Simulation summary

At the DFT-r2SCAN level, ZnBe3Se4 (space group I-42m) (temperature: 300) shows a κL along the highest-κ direction at 300 K (r2SCAN, BTE) of 26.11 W m⁻¹ K⁻¹, a r2SCAN-BTE orientationally averaged lattice thermal conductivity at 300 K in the isotopically pure limit of 29.69 W m⁻¹ K⁻¹, a r2SCAN BTE 4ph share of heat-carrying phonon scattering at T = 300 K of 5.8 %, a phonon mean free path at which the normalized cumulative κL reaches 0.5 (BTE with r2SCAN, T = 300 K) of 189.2 nm, a r2SCAN phonon thermal conductivity in the a direction at 300 K from Boltzmann transport theory of 26.11 W m⁻¹ K⁻¹ and a b-axis κl at T = 300 K obtained by solving the BTE with the r²SCAN functional of 26.11 W m⁻¹ K⁻¹. According to DFT-PBEsol, HfMn3P2 (space group I4mm) has a frequency of the lowest Γ-point optical mode (negative values denote imaginary frequencies) of 129.1 cm-1. According to DFT-r2SCAN, Y3AuIn2 (space group P4/mmm) has a plasma frequency of 3.77 eV, a root-mean-square Fermi velocity of 5.10 ×10⁵ m/s, a ρλ of 19.4 ×10⁻¹⁶ Ω m², a minimum plasma frequency of 3.73 eV, a maximum plasma energy ħω_p of 3.83 eV and a ρ0λ along the best axis of 17.8 ×10⁻¹⁶ Ω m². According to DFT-r2SCAN, LiPdGa (space group P-3m1) has a L* of 83, an a* of 6, a color parameter b* of 12 and a chroma (C*ab) of 14. According to MACE-MPA-0 (machine-learned potential), ordered Na0.5Rb0.5O (space group Imm2) (remark: without LO-TO splitting) has a top zone-centre optical mode of 805 cm-1. At the r2SCAN+rVV10 level, C2H7N4NaO2 (space group Pnma) shows an energy above hull (E_hull) of 155 meV/atom, a cohesive energy Ec of 4.12 eV atom⁻¹ and a density ρ of 1.70 g/cm³. According to r2SCAN+rVV10, a-AlBSiBaON (18.5 at.% Al, 13.3 at.% B, 7.7 at.% Si, 3.4 at.% Ba, 37.6 at.% O and 19.4 at.% N) (remark: a learned potential made the glass) has a dielectric constant (electronic part) of 3.07 and an ε(0) of 8.40. According to DFT-r2SCAN, Mg2Pt9Bi (space group P4/mmm) has a hyperbolic window width of 0.00 eV and an average interband contribution to Im(ε) in the 800–2500 nm range of 41. At the DFT-r2SCAN level, Cd substituting for Bi (3-fold site) in CaBi2TiO6 (space group R3) (1 in 6) shows a total spin magnetic moment of the cell of 1 Bohr magnetons and a highest spin magnetic moment among all atomic sites of 0.202 Bohr magnetons. At the DFT-HSE06 level, C9H13Cl2CuN3 (space group P-1) shows a highest Cu on-site moment magnitude within atom-centered spheres of 0.70 Bohr magnetons. At the r2SCAN shifted to the HSE06 gap level, RbBiOsO6 (space group P312) shows a long-wavelength refractive index of 3.24, an electronic dielectric constant of 10.5, a birefringence in the long-wavelength limit of 1.537, a double refraction for 589 nm light of 1.930, a photon energy at which the direct absorption coefficient reaches 1 μm⁻¹ of 1.36 eV and a theoretical blueshift of the absorption onset from the bandgap of 0.15 eV. At the BEEF-vdW level, neutral Zr on the Ti site (Zr(Ti)) (7-fold site) in ZrTiSiGe (space group Pm) (calculated in a cell of 32 atoms) (remark: doubtful: the average over energy may be far from the value at the Fermi level itself, and can even change the other way) shows a DOS near EF (about ±0.4 eV) of 0.431 states/eV per atom. At the DFT-r2SCAN level, Pd3ScO6 (space group Cmmm) shows an avg. Bader charge (Pd) of 1.23 e, an avg. Bader charge (Sc) of 2.15 e and an avg. Bader charge (O) of -0.97 e. According to PBEsol+DMFT, CuAu-I-type MnPd (+2% [001] uniaxial strain) has a largest lasting magnetic moment of any d shell in the paramagnetic regime of 3.964 Bohr magnetons and a maximum short-time (τ = 0) d-shell moment of 4.047 Bohr magnetons. At the DFT-r2SCAN level, AlBP2 (space group R3m) shows a lattice parameter a of 3.525 Å, a c of 17.83 Å, a density ρ of 2.589 g/cm³, a nearest-neighbor distance averaged over all atoms of 2.083 Å, a shortest bond length from Al to its first coordination sphere of 2.262 Å and a distance from aluminum to the furthest atom in its first coordination sphere of 2.367 Å. According to r2SCAN+rVV10, AsF5 (arsenic(V) fluoride) (space group I4/m) has a compression modulus of 28 GPa. At the DFT-r2SCAN level, TaRuRh2 (space group P4/mmm) shows a closest Rh–Rh contact distance of 2.72 Å and a dNN(Ta–Ru) of 2.72 Å. According to DFT-PBEsol, Cl substituting for Se (site 2 of 2) in Pb4SSe3 (space group P4/mmm) (1 in 12) has a theoretical HOMO-LUMO energy gap ΔEHL of 0.000 eV. At the DFT-r2SCAN level, Ba6PdPtAu2 (space group R3) shows a shear elastic modulus of 9.7 GPa, an E-modulus of 25.6 GPa, a Poisson's ratio (μ) of 0.32, a density ρ of 6.04 g/cm³, a modulus of hydrostatic compression of 23.6 GPa and a Ranganathan–Ostoja-Starzewski anisotropy index of 0.19. At the r2SCAN+rVV10 level, the cubic CsPbBr3(110)/AlInN2(100) [wurtzite (11-20)] interface shows a work of separation of 0.738 J/m^2, a shortest interfacial contact distance of 2.38 Å and an interface dipole (ID) of -0.00756 eV. At the DFT-r2SCAN level, La3CoAg2 (space group Cmmm) shows an unscreened free-electron (Drude) plasma energy of 2.93 eV, a minimum principal-axis bare plasma energy ħω_p,min of 2.85 eV, a ħω of the lowest plasmon of 10.57 eV, a quasi-static Q_LSPR (−ε1/ε2) at 633 nm of 0.34, an opaque-surface solar absorptance α_sol of 37 % and a T_vis of a 10 nm film of 26 %. According to r2SCAN+DMFT at 600 K with J = 1.25 eV and a fixed double counting, Co3Mo8N12 (space group P-31m) (j: 1.25, double counting: fixed, bands: r2scan, kelvin: 600) has a magnetic-ion share of the DMFT DOS at the gap edge where that share is smaller (0 if gapless or if a wide band sets the gap) of 0.00 %. According to G0W0@r2SCAN, SrGeO3 (strontium metagermanate) (space group P2_12_12_1) has a bandgap calculated with G0W0 of 6.49 eV. When SrGeO3 (cubic perovskite, Pm-3m) is measured, the band gap is 2.7 eV. At the DFT-HSE06 level, Li2BaHfS4 (space group I-42m) shows a theoretical direct band gap of 4.08 eV, a theoretical fundamental gap including spin–orbit effects of 3.84 eV and a theoretical direct band gap with SOC of 4.02 eV. At the DFT-r2SCAN level, YNiIn (space group Pnma) shows an ε′(633 nm) of -3.6 and an imaginary part of the dielectric function at 633 nm of 21. At the r2SCAN with spin–orbit coupling level, Ca8Bi4H2O (space group I4/mmm) shows a r2SCAN+SOC band gap of 0.59 eV. According to DFT-r2SCAN, CaMg2Au8 (space group C2/m) has an elastic stiffness constant C46 of -1.4 GPa. According to PET-OMAD-S (machine-learned potential), HgWO4 (mercuric tungstate) (space group Cmcm) has a relative total energy (I41/a phase taken as zero) of -11.81 meV/atom. According to DFT-PBEsol, MnPt2Pd8 (space group C2/m) (ferromagnetic order) has a formation energy of -0.1 eV atom⁻¹. According to r2SCAN+rVV10, C12H12GdNaO12 (space group C222_1) has a 5d-projected electron count per Gd site in the occupied bands of 1.2, an occupied Gd 5d band centre relative to the VBM of -4.07 eV, a 4f-projected electron count per Gd site in the occupied bands of 7.1, an occupied Gd 4f band centre relative to the VBM of -2.66 eV, a 1s-projected electron count per H site in the occupied bands of 0.5 and an occupied H 1s band centre relative to the VBM of -5.87 eV. According to DFT-r2SCAN, the (10-1) surface of β-Ca2SiO4 (space group P21/c) (ending in 2 O over O, from the bulk band edges) has a surface ionization energy of 6.2 eV. At the r2SCAN+rVV10 level, HfVTe4 (space group P2/m) shows a magnetic moment per atom of 0.3 μB per atom.